Simulation summary

## cubic CePd₆O₈ (space group Pm3̄)
DFT-r2SCAN results
computed E$_{gap}$: 0.0 eV

## rubidium azide (space group I4/mcm, No. 140), lattice fixed to that of CsN$_{3}$
vdW-DF-cx results
computed E$_{gap}$: 4.0 eV

## Cd$_{3}$InNS$_{3}$ (space group Pmn2$_{1}$, No. 31)
DFT-HSE06 results
computed E$_{gap}$: 1.7 eV

## uranium(VI) oxide (space group Pnma, No. 62)
G0W0 with spin-orbit coupling results
computed E$_{gap}$: 3.5 eV
experiment: UO3 (Pm-3m): band gap = 2.17 eV (experimental value quoted from Idriss)